Simulation summary

With r2SCAN, we obtain for tetragonal Mg-Ni-In compound MgNi4In8 (space group No. 139) a C11 of 148 GPa, a C12 of 77.4 GPa, a C13 of 59.1 GPa, a C33 of 129 GPa, a C44 of 23.6 GPa and a C66 of 28.3 GPa. Calculations on rhombohedral MnPdS2 (manganese palladium sulfide) (space group No. 166) with r2SCAN yield a compression modulus of 70 GPa. With r2SCAN+rVV10, we obtain for triclinic C26H40O2 (space group No. 2) a ΔE(VB1–VB2) of 1.03 eV. With r2SCAN, we obtain for tetragonal Ta-Cr-Ru compound Ta4CrRu3 (space group No. 123) a Curie temp. of 109 K, a magnetic transition temperature from mean-field theory (MFT) of 169 K, a Curie–Weiss temperature of 169 K and a total magnon bandwidth W_mag of 242 meV. With r2SCAN, we obtain for orthorhombic AlGePN4 (space group No. 24) a magnetic moment per atom of 0.00 μ_B/atom. Calculations on monoclinic CsAgTiO3 (cesium silver titanium oxide) (space group No. 15) with r2SCAN yield an electron effective mass m* of 0.68 m_e. With r2SCAN with spin–orbit coupling, we obtain for Cu2WTe4 (space group I-42m) (remark: The undoped crystal's own electrons and holes change the coefficient by 10 μV/K or more up to 10¹⁸ per cm³ at 600 K and up to 10¹⁹ at 900 K, and the second set's often at heavier doping and lower temperature too. Those values hang on the gap, and on giving electrons and holes the same relaxation time. r2SCAN usually makes a gap too narrow. HSE06 gives these bands a gap of 0.95 eV) a S (undoped, τ ∝ 1/DOS, 300 K) of 704 μV/K, a S (undoped, τ ∝ 1/DOS, 600 K) of 473 μV/K and a S (undoped, τ ∝ 1/DOS, 900 K) of 358 μV/K. Calculations on ThB4 (space group P4/mbm) with r2SCAN yield a cell volume per atom of 10.9 Å^3/atom. When it is measured, the volume is 10.83 Å³/atom (diffraction).